First-principles data

Q: What does revTPSS give for CrB-type manganese monoboride?
A: The volume is 8.2 Å^3/atom.
Experimentally, MnB (Pnma) has a volume of 8.58 Å³/atom (diffraction).

Q: What does r2SCAN meta-GGA give for Ca2AgGe (Fm-3m)?
A: The volume is 24.0 Å^3/atom.

Task: estimate the r²SCAN+SOC result for barium magnesium uranium oxide (Ba2MgUO6) (Fm-3m) (+2% biaxial strain in the (111) plane).
Answer: volume 15.1 Å^3/atom

Q: What does DFT (PBEsol) give for 3C-silicon carbide (F-43m) (+0.5% biaxial strain in the (111) plane)?
A: The volume is 10.4 Å^3/atom.
Experiment gives unstrained SiC (F-43m) a volume of 10.35 Å³/atom (diffraction).